DFT results

1. tetragonal Rh4PtAl5 (No. 123): DFT-r2SCAN average volume per atom 13.5 Å^3/atom
2. monoclinic CuCoTeO6 (No. 7): r2SCAN+U average volume per atom 10.0 Å^3/atom
3. hexagonal LaAgPb (No. 186): DFT-r2SCAN average volume per atom 27.6 Å^3/atom
4. Na2NpF6 (C2): DFT-r2SCAN average volume per atom 12.5 Å^3/atom
5. CuSeO3 (P21/c): DFT-r2SCAN average volume per atom 13.5 Å^3/atom; vs experiment: volume = 13.36 Å³/atom (diffraction)
6. cubic MnCuAuZn (No. 216): DFT-r2SCAN average volume per atom 14.3 Å^3/atom
7. CaCu3Ga2Ru2O12 (Pn-3): DFT-r2SCAN average volume per atom 10.0 Å^3/atom
8. C4H2N4S4 (C2/c), at 6 GPa: HSE06+D3 average volume per atom 11.6 Å^3/atom; vs experiment: C4H2N4S4 (C2/c) at ambient pressure: volume = 15.05 Å³/atom (291 K, diffraction)
9. orthorhombic SrPb3S4 (No. 65): DFT-PBEsol average volume per atom 26.0 Å^3/atom
10. trigonal SrHfN2O8 (No. 147): DFT-r2SCAN average volume per atom 11.4 Å^3/atom
11. orthorhombic La3Rh3Zn (No. 63): DFT-r2SCAN average volume per atom 22.5 Å^3/atom
12. tetragonal CeRh2B2C (No. 139): DFT-r2SCAN average volume per atom 12.5 Å^3/atom; vs experiment: volume = 12.52 Å³/atom (diffraction)
13. β-PtI2: r2SCAN+rVV10 average volume per atom 32.4 Å^3/atom
14. monoclinic CsInTe2 (No. 15): optB86b-vdW average volume per atom 43.0 Å^3/atom; vs experiment: volume = 42.56 Å³/atom (293 K, diffraction)
15. Cd7Se5Te2 (R3m): DFT-PBEsol average volume per atom 29.9 Å^3/atom
16. monoclinic Rb2Cu2ThSe4 (No. 12): r2SCAN+rVV10 average volume per atom 26.6 Å^3/atom
17. rhombohedral GaMoF6 (No. 148): r2SCAN+U+rVV10 average volume per atom 12.2 Å^3/atom
18. monoclinic PrZrO2N (No. 14): DFT-r2SCAN average volume per atom 13.9 Å^3/atom
19. PtIr2 (P-3m1): MACE-MPA-0 (machine-learned potential) average volume per atom 14.7 Å^3/atom
20. Nd2Cr3O12 (Pba2): r2SCAN+U average volume per atom 16.2 Å^3/atom
21. MgScAu (P-62m): DFT-PBEsol average volume per atom 19.7 Å^3/atom
22. cubic Mg4Cu4Sn3Sb (No. 215): PET-OMAD-S (machine-learned potential) average volume per atom 19.4 Å^3/atom
23. hexagonal LaAg3Zn2 (No. 191): DFT-r2SCAN average volume per atom 20.0 Å^3/atom
24. tetragonal Th2FeIr5B2 (No. 127): DFT-r2SCAN average volume per atom 15.5 Å^3/atom